Computed values

At the r2SCAN meta-GGA level, FeNi (C2/m) shows an ε′(633 nm) of -7.6 and an imaginary relative permittivity (2nk) at 633 nm of 25. At the r2SCAN+rVV10 level, ZnSr2AsP (Cmc2_1, No. 36) shows a computed E_gap of 1.1 eV. At the HSE06 hybrid DFT level, Cr2Li3Na3F12 (Ia-3d, No. 230) shows a maximum absolute local magnetic moment on Cr (atomic-sphere integration) of 2.44 μB. According to r2SCAN+D3(BJ)-ATM, a sheet of CdI2 (R-3m) (1 layer) has a hole effective mass (harmonic mean over directions) of 0.867 m_0. According to r2SCAN with HSE06 band edges, an O vacancy (VO) in La2SiO5 (lanthanum oxyorthosilicate) (C2/c, No. 15) (reduced coordinates (0, 0.25, 0.25), position 4e) (remark: further charges may be stable) has an emission linewidth at 300 K for hole capture by the +1 charge state of 0.63 eV. According to HSE06 hybrid DFT, the (11-20) face of AgLa3SiS7 (P6_3, No. 173) (top layer La, then S, La and 2 S, from the bulk band edges) has a surface ionization potential of 4.8 eV. According to DFT (PBEsol), InPbSb (P63mc) (-3% biaxial strain in the (0001) plane) has an electronic density of states near the Fermi level (within about 0.2 eV) of 0.436 states/eV per atom, a strain energy of 11.16 meV/atom and a mean in-plane stress (negative in compression) of -1.950 GPa. At the r2SCAN+rVV10 level, C10H16Cu2I2NP (P-1, No. 2) shows a Vzz(N) of -6.00 ×10²¹ V/m², a η of the EFG at N of 0.04, a N quadrupolar coupling constant CQ (absolute value) of 2.96 MHz, a highest N NQR frequency of 2.25 MHz, a Vzz(P) of -8.74 ×10²¹ V/m² and a η of the EFG at P of 0.28. At the HSE06 with spin–orbit coupling level, Nb3SnS6 (P6_3/mcm, No. 193) shows a Seebeck coefficient α at 300 K without doping of 10 uV/K, a Seebeck coefficient α at 600 K without doping of 21 uV/K and a Seebeck coefficient α at 900 K without doping of 32 uV/K. At the r2SCAN meta-GGA level, Ga0.77Al0.23O1.5 glass (remark: a learned potential made the glass) shows a static relative permittivity εr of 10.854. At the r2SCAN+rVV10 level, SnHg2S2Br2 (P2_1/c, No. 14) shows a Vzz(Sn) of -2.54 ×10²¹ V/m² and a η of the EFG at Sn of 0.30. At the DFT (PBEsol) level, the (010) face of SnAg2Se3 (Imm2, No. 44) (film thickness 12.6 Å) shows a workfunction of 5.0 eV. At the r2SCAN with spin–orbit coupling level, SnP2S6 (R3) shows a thermoelectric power of the undoped crystal at 900 K with density-of-states scattering of -737 uV/K. At the r2SCAN meta-GGA level, CaLiN (Pnma, No. 62) shows a Li–N nearest-neighbor distance of 2.07 Å and a Ca–N nearest-neighbor distance of 2.43 Å. At the r2SCAN meta-GGA level, the (110) face of SnRu (Pm-3m, No. 221) shows a surface energy γ of 1.0 J/m². According to r2SCAN with HSE06 band edges, a La-for-Ba substitution (LaBa) in Cu2SrBaSe2F2 (P4mm, No. 99) (at the chemical potential limit most favorable to the defect) (remark: further charges may be stable) has an energy of formation for net charge +1 with the electron chemical potential at the VBM of -0.23 eV. At the the RPA on formation and cohesion (on r2SCAN's orbitals) level, Be2MgSe3 (Cc, No. 9) shows a RPA formation energy of -1.14 eV per atom and a cohesive energy E_coh from ACFDT-RPA of 3.62 eV per atom. At the r2SCAN+U level, a neutral Ba vacancy (Vac_Ba) in BaV2P4O14 (P-1, No. 2) (barium-rich environment) shows a formation energy E_f of 8.1 eV. At the r2SCAN, for the best-conducting or the mean polarisation level, D03-ordered triiron aluminide (remark: above a zero of ε1 at 1.59 eV that is too damped to count) shows a lowest plasmon energy (best-conducting or mean polarization) of 17.01 eV. At the r2SCAN+rVV10 level, beta-hafnium nitride chloride shows an rms atomic displacement of hafnium per Cartesian direction at 0 K of 0.028 Å, an rms atomic displacement of nitrogen per Cartesian direction at 0 K of 0.049 Å and an rms atomic displacement of chlorine per Cartesian direction at 0 K of 0.052 Å. According to r2SCAN+rVV10, 1L-WSi2N4 in contact with Nb(110) has a contact work function of 4.65 eV. At the r2SCAN+rVV10 level, h-boron nitride (P6_3/mmc, No. 194) shows a slope of Eg versus pressure of -145 meV/GPa, a computed volumetric deformation potential of the energy gap of 5.00 eV, a computed derivative of the smallest direct gap with respect to ln V of 4.50 eV and an incompressibility K of 34.6 GPa. Experimentally, it has a pressure slope of the gap of -36 meV/GPa (for the indirect gap, from the optical absorption edge) and a bulk modulus of 36.5 GPa (hexagonal). At the r2SCAN meta-GGA level, Ga2OF4 (P2_1/c, No. 14) shows a volume per atom of 12 Å^3/atom. At the HSE06 hybrid DFT level, T′-lanthanum cuprate (I4/mmm, No. 139) shows a net magnetic moment μ of 0.0 Bohr magnetons per atom.